Calculated properties

DFT (PBE) gives Ca₂VCl₆ [R3̄, no. 148] a crystal density of 2.12 g/cm3, an E_hull (compound itself excluded from the hull) of 27 meV/atom and a cohesive energy of 3.99 eV per atom. a learned potential, Reuss's bound at 300 K, on a structure that the potential relaxed and DFT didn't gives LiZr2S4 [Fd-3m] a K_R (300 K, MLIP) of 63 GPa. r2SCAN linear response gives CsFeTiO₄ [P321, no. 150] (transition: Néel) a paramagnetic Curie temperature θ_p from linear-response theory of -1378 K, a linear-response magnon bandwidth W of 165 meV and a spin-wave velocity v_sw from linear-response theory of 58.8 km/s. PET-OMAD-S (machine-learned potential) predicts that ZrMoC₂ [P6̄m2, no. 187] has an elastic constant C44 of 131.6 GPa, a ν (Hill average) of 0.265, a polycrystalline longitudinal sound velocity of 7.751 km/s, a polycrystalline shear wave velocity of 4.384 km/s and a θ_D from the mean sound velocity of 649.5 K. r2SCAN+rVV10 gives KRhTe₂ [R3̄m, no. 166] a total magnetic moment per atom of 0.00 Bohr magnetons per atom. DFT (r2SCAN) predicts that NaAcRh4 [F-43m] has a min ω_opt(Γ) of 75 cm⁻¹ and a highest Γ-point phonon frequency without LO–TO splitting of 234 cm⁻¹. DFT (PBE) predicts that ordered Hg₀.₅Cd₀.₅S [P3m1, no. 156] has a polycrystalline shear modulus in the Voigt-Reuss-Hill approximation of 16.36 GPa, a Hill-averaged Young's modulus of 44.43 GPa, an elastic constant C11 of 75.87 GPa, an elastic constant C12 of 44.43 GPa and an elastic constant C13 of 36.21 GPa. DFT (r2SCAN) predicts that La₂NH [R3̄m, no. 166] has a formation enthalpy of -1.04 eV per atom. DFT (PBE) predicts that ordered Si₀.₅Ge₀.₅C₇ [Imm2, no. 44] has a length of lattice vector a of 5.377 angstrom, a cell parameter along the b axis of 5.458 angstrom, a lattice parameter c of 7.767 angstrom, a crystal density of 3.917 g/cm3 and a mean nearest-neighbour distance of 1.601 angstrom. DFT (r2SCAN) gives BaSnCl₄ [Amm2, no. 38] a V/N of 31.4 Å³/atom. r2SCAN+rVV10 gives NaN3 [R-3m] (-1.6% biaxial strain in the (0001) plane) a calculated bandgap of 4.29 eV. MEAM (force field) predicts that body-centered cubic V has a V/N of 13.9 Å³/atom. Experimentally, it has a volume of 13.82 Å³/atom (diffraction). DFT (r2SCAN) predicts that NaPF₆ [P6₃/m, no. 176] has a crystal density of 2.76 g/cm3, an E_hull (compound itself excluded from the hull) of 8 meV/atom and a cohesive energy of 4.17 eV per atom. When NaPF6 (cubic, Fm-3m) is measured, the density is 2.505 g/cm³. DFT (r2SCAN) gives LiTa₂CS₂ [P3̄m1, no. 164] a crystal density of 8.61 g/cm3, an E_hull (compound itself excluded from the hull) of 27 meV/atom, a cohesive energy of 6.34 eV per atom and a density of states at the Fermi level of 0.20 per eV per atom. r2SCAN+rVV10 predicts that TlTeO₃F₃ [R3, no. 146] has a crystal density of 6.57 g/cm3, an E_hull (compound itself excluded from the hull) of 103 meV/atom and a cohesive energy of 3.45 eV per atom. hybrid DFT (HSE06) predicts that CsGeTaS5 [P-1] has a calculated E_g (direct) of 1.71 eV. hybrid DFT (HSE06) predicts that UWO6 [Amm2] has a calculated bandgap of 3.33 eV. DD-r2SCANH with spin-orbit coupling gives Cs₂SnS₃ [Cmcm, no. 63] a calculated bandgap of 3.02 eV. DFT (PBEsol) predicts that Zr₂TaSbN₄ [P6̄m2, no. 187] has an electronic DOS in a window of about ±0.2 eV centered on the Fermi energy of 0.386 states/eV per atom. DFT (r2SCAN) predicts that AgRhO3 [R-3c] has a V/N of 11.2 Å³/atom. DFT (r2SCAN) gives LaSb₂ [Cmcm, no. 63] a V/N of 30.1 Å³/atom. phonons alone in PBEsol, at 300 K gives TcRh₅ [P6̄m2, no. 187] an electron mean free path λ (300 K) of 4.9 nm. LDA (VWN) predicts that LaIrSi₃ [I4mm, no. 107] has an electronic DOS in a window of about ±0.2 eV centered on the Fermi energy of 0.329 states/eV per atom. r2SCAN+rVV10 gives Cs6AgPb8 [R-3] a crystal density of 6.08 g/cm3, an E_hull (compound itself excluded from the hull) of 64 meV/atom, a cohesive energy of 2.46 eV per atom and a density of states at the Fermi level of 0.65 per eV per atom.